Simulation summary

Compound  Space group  Functional  r2SCAN isobaric heat capacity at 300 K [J/(mol K)]  measured
Hf₂Rh₅PtB  P4/mmm  r²SCAN, quasi-harmonic to first order, at constant pressure, with the electrons' part, if any  209.7  -
SrN₂  I4/mmm  r²SCAN, quasi-harmonic to first order, at constant pressure, with the electrons' part, if any  62.4  -
Sr₆Mg₂₃In  Fm3̄m  r²SCAN, quasi-harmonic to first order, at constant pressure, with the electrons' part, if any  738  -
KLi₃PbO₄  P1̄  r²SCAN, quasi-harmonic to first order, at constant pressure, with the electrons' part, if any  181.8  -
Zr₃AlN  Cmcm  r²SCAN, quasi-harmonic to first order, at constant pressure, with the electrons' part, if any  111.5  -
B2 IrAl  Pm-3m  r²SCAN, quasi-harmonic to first order, at constant pressure, with the electrons' part, if any  45.4  -
YB₄  P4/mbm  r²SCAN, quasi-harmonic to first order, at constant pressure, with the electrons' part, if any  73.0  -
rhombohedral NdAlO₃  -  r²SCAN, quasi-harmonic to first order, at constant pressure, with the electrons' part, if any  93.0  -
phenacite (Be₂SiO₄)  -  r²SCAN, quasi-harmonic to first order, at constant pressure, with the electrons' part, if any  95.9  heat capacity 22.84 cal/(mol K) (phenacite, 298 K)
La₂MnPd₉  P4/mmm  r²SCAN, quasi-harmonic to first order, at constant pressure, with the electrons' part, if any  305  -
BaZrSi3O9  P-6c2  r²SCAN, quasi-harmonic to first order, at constant pressure, with the electrons' part, if any  232  -
Hf3Zr5N8  P-6m2  r²SCAN, quasi-harmonic to first order, at constant pressure, with the electrons' part, if any  317  -
Hf₂Zr₃N₄  P3̄m1  r²SCAN, quasi-harmonic to first order, at constant pressure, with the electrons' part, if any  188.1  -
NaBa₃Nd₃Si₆O₂₀  Ama2  r²SCAN, quasi-harmonic to first order, at constant pressure, with the electrons' part, if any  591  -
Sb₃Te₂  P3̄m1  r²SCAN+rVV10, quasi-harmonic to first order, at constant pressure, with the electrons' part, if any  124.5  -
FeCo4Ir  P4/mmm  r²SCAN, quasi-harmonic to first order, at constant pressure, with the electrons' part, if any  142.2  -
Mg₂VRh₅B₂  P4/mbm  r²SCAN, quasi-harmonic to first order, at constant pressure, with the electrons' part, if any  223  -
pyrochlore La₂Hf₂O₇  -  r²SCAN, quasi-harmonic to first order, at constant pressure, with the electrons' part, if any  227  heat capacity 229.4 J/(mol K) (298.15 K, adiabatic calorimetry)
Cu₃Cd₂Zn  P6₃/mmc  r²SCAN, quasi-harmonic to first order, at constant pressure, with the electrons' part, if any  151.2  -
AlSb  -  r²SCAN+rVV10, quasi-harmonic to first order, at constant pressure, with the electrons' part, if any  45.4  heat capacity 11.07 cal/(mol K) (298 K)
ScNi₆Ge₄  R3̄m  r²SCAN, quasi-harmonic to first order, at constant pressure, with the electrons' part, if any  273  -
ordered Cd₀.₇₅Zn₀.₂₅S  I4̄2m  r²SCAN, quasi-harmonic to first order, at constant pressure, with the electrons' part, if any  46.2  -
ZnBeO₂  I4̄2d  r²SCAN, quasi-harmonic to first order, at constant pressure, with the electrons' part, if any  66.8  -
Tm6Cu16Al7  Fm-3m  r²SCAN, quasi-harmonic to first order, at constant pressure, with the electrons' part, if any  702  -
Sc3HfIr8Al4  Pm-3m  r²SCAN, quasi-harmonic to first order, at constant pressure, with the electrons' part, if any  376  -
Bi2(SO4)3  C2/c  r²SCAN, quasi-harmonic to first order, at constant pressure, with the electrons' part, if any  284  -
Li6BeO4  P63mc  r²SCAN, quasi-harmonic to first order, at constant pressure, with the electrons' part, if any  194  -
TiN  -  r²SCAN, quasi-harmonic to first order, at constant pressure, with the electrons' part, if any  37.8  heat capacity 37.07 J/(mol K) (rock-salt, 298 K)
Mg₆ZnBe₅Si₆O₂₄  P1  r²SCAN, quasi-harmonic to first order, at constant pressure, with the electrons' part, if any  655  -
PaCoC₂  P4/nmm  r²SCAN, quasi-harmonic to first order, at constant pressure, with the electrons' part, if any  80.0  -
Y₂WN₄  Pnma  r²SCAN, quasi-harmonic to first order, at constant pressure, with the electrons' part, if any  132.3  -
Be₂GeO₄  I4̄  r²SCAN, quasi-harmonic to first order, at constant pressure, with the electrons' part, if any  103.6  -